DFT results

With DFT-PBEsol, we obtain for InGa₃AlP₅ [#44] a volume per atom of 21.2 Å3/atom.

With DFT (r2SCAN), we obtain for Mn₂RhSe₄ [#12] a theoretical energy band gap of 0.00 eV.

Calculations on CaPd₄AuSn₂ [#166] with DFT (r2SCAN) yield an intraband plasma frequency of 5.42 eV, a Fermi velocity v_F (rms) of 7.63 ×10⁵ m/s, a ρλ of 13.2 ×10⁻¹⁶ Ω m², a lowest plasma frequency ω_p of 3.65 eV, a maximum plasma frequency of 6.12 eV and a ρ × λ (best axis) of 10.4 ×10⁻¹⁶ Ω m².

Calculations on Rb3CeP2S8 [P21] with r2SCAN+rVV10 yield a fully spin-polarised energy range at the top of the valence band of 1.00 eV and a CBM offset between the two spin channels of 0.37 eV.

Calculations on CdSbO₂F [#11] with r2SCAN+D3(BJ) yield a formation energy per atom of -1.73 eV atom⁻¹.

Calculations on BaRh2Ga5 [Immm] with DFT (r2SCAN) yield a stiffness coefficient c44 of 31.7 GPa, a stiffness coefficient c55 of 28.1 GPa and a stiffness coefficient c66 of 44.4 GPa.

When SrO (cubic, Fm-3m) is measured, the density is 5.1 g/cm³ (298 K). With hybrid DFT (HSE06), we obtain for zinc-blende strontia [#216] a volumetric mass density of 3.939 g/cm^3, an avg. NN distance r_NN of 2.421 angstrom, a cell length a of 5.590 angstrom and a shortest Sr nearest-neighbor distance of 2.421 angstrom.

With r2SCAN+rVV10, we obtain for SbAs2P [Pm] an average second-order on-site IFC of Sb atoms of 125 N/m, an average second-order on-site IFC of As atoms of 120 N/m and an average second-order on-site IFC of P atoms of 134 N/m.

Calculations on a missing Zn atom adjacent to substitutional Al on the Zn site in ZnTe (zinc telluride) [#216] with DFT (r2SCAN) yield an E(d = 6.11 Å) − E(nearest pair) for q = -1 (lowest found) of 0.19 eV.

Calculations on a neutral missing Ba atom in Ba₂Ti₅O₉ [#123] (32-atom supercell, elemental reference states) with hybrid DFT (HSE06) (remark: doubtful: it includes the strain energy of another functional's geometry) yield a ΔE_f of 3.96 eV.

Calculations on LiMoO₂ [#12] with r2SCAN+U yield a largest sphere-integrated spin magnetic moment of 1.69 μB.

With r2SCAN+rVV10 and r2SCAN, we obtain for ZnAl2Te4 [P-42m] an effective LO phonon energy ħω_LO of 29 meV.

Experiment gives GeSe (Pnma) a band gap of 1.0 eV (single crystal, optical absorption). Calculations on alpha-germanium monoselenide with evGW0@r2SCAN yield a theoretical max. energy gap near E_F of 1.273 eV and a theoretical ε(lowest unoccupied) − ε(highest occupied) of 1.273 eV.

When TlClO4 (Pnma) is measured, the refractive index is 1.6541 (at 589 nm, greatest principal value). With hybrid DFT (HSE06), we obtain for TlClO4 [Pnma] an electronic part of the relative permittivity (ε_el) of 2.68, a refractive index n of 1.64, a birefringence of 0.007, an electronic zero-frequency reflectivity R(0) of 0.058 and an optical polarizability of 8.56 Å³ per formula unit.

Calculations on V₂MoTe₆ [#187] with hybrid DFT (HSE06) yield a largest single-site spin moment (m_max) of 1.459 μB.

Calculations on Ni₅RhPt₄ [#123] with DFT (r2SCAN) yield a Ni-3d N(E_F) per eV per Ni atom of 1.15, a Rh-4d N(E_F) per eV per Rh atom of 0.80 and a Pt-5d N(E_F) per eV per Pt atom of 0.51.

With HSE06 with spin–orbit coupling, we obtain for electrons in Sr₂Ca₃Sb₄ [#14] a thermopower S with 1e+18 carriers/cm³ at 900 K of -125 μV/K, a thermopower S with 1e+19 carriers/cm³ at 900 K of -206 μV/K, a thermopower S with 1e+20 carriers/cm³ at 900 K of -326 μV/K and a thermopower S with 1e+21 carriers/cm³ at 900 K of -142 μV/K.

With HSE06 with spin–orbit coupling, we obtain for Ba₅P₄ [#64] a number density of carriers of each sign without doping at 900 K of 3.4e+16 cm⁻³.

Calculations on Ag₁₅Al₄Sn [#123] with DFT (r2SCAN) yield an unscreened free-electron (Drude) plasma energy of 7.33 eV, a smallest eigenvalue of the unscreened plasma frequency tensor of 6.69 eV, a plasmonic FOM (−Re ε/Im ε) at 633 nm of 1.7, a solar absorptance of an opaque sample of 19 %, a luminous transmittance T_lum for a 10 nm thin film of 37 % and a width of the hyperbolic region of 0.00 eV.

Calculations on LuZrHgTl₅ [#123] with DFT (r2SCAN) yield a volumetric mass density of 12.61 g/cm^3, a signed distance to the hull of all other phases (positive above) of 79 meV atom⁻¹, an atomisation energy per atom of 2.70 eV atom⁻¹ and an electronic density of states at the Fermi level N(E_F) of 0.44 per eV per atom.

Calculations on RuAgPtNiAl4 [Pmmm] with PET-OMat-S (machine-learned potential) (remark: without LO-TO splitting) yield a top zone-centre optical mode of 395 cm-1.

Calculations on MgTiGa₂ [#123] with PET-MAD-S 1.6 (machine-learned potential) yield a lowest zone-center optical phonon frequency (negative if imaginary) of 128.6 cm-1.

With hybrid DFT (HSE06), we obtain for Nd₃DyS₆ [#148] (remark: 4f levels left out) a theoretical minimum vertical gap between the valence and conduction bands of 3.56 eV.

With DFT (r2SCAN), we obtain for CsK(ClO₄)₂ [#166] an electron effective mass m_n* (density of states) of 0.57 m_e, a N_C (300 K) of 1.1e+19 cm⁻³, a spacing of the two lowest CBs of 1.13 eV, an effective mass (holes) of 17 m_e, a m_h* (DOS) of 22 m_e and an effective density of states at the valence band edge at room temperature of 2.6e+21 cm⁻³.